Calculated properties

formula; space group; case; method; calculated bandgap [eV]; experimental value
zinc blende BAs; -; -; GW (G0W0 from PBE); 1.79; band gap = 1.83 eV (zincblende, single crystal, UV-Vis transmission)
ordered Ge0.75Si0.25; P-4m2; -; r²SCAN; 0.54; -
RbBiSbF7; Pmn2_1; -; HSE06; 5.27; -
ordered K0.5Na0.5B5C; I4/m; -; GW (G0W0 from r²SCAN); 2.37; -
KLaZrNbO6; F-43m; P = 2.5 GPa; LDA; 0.00; -
ordered Cd0.5Zn0.5S; P3m1; -; HSE06; 2.28; -
rock salt RbI; Fm-3m; -; GW (G0W0 from PBE); 6.20; band gap = 6.1 eV (rocksalt)
Lu(BF4)F2; P-42m; -; r²SCAN; 7.86; -
TiP2Se3S3; P-1; -; HSE06; 2.03; -
Pt2Al3; P-3m1; at 20 GPa; GGA-PBEsol; 0.00; -
RaBaPt2P2; P2_1; -; r²SCAN; 0.00; -
rock-salt SrS; Fm-3m; +3.6% biaxial strain in the (001) plane; GLLB-SC; 4.97; unstrained SrS (Fm-3m): band gap = 4.32 eV (an indirect gap, at an unstated temperature)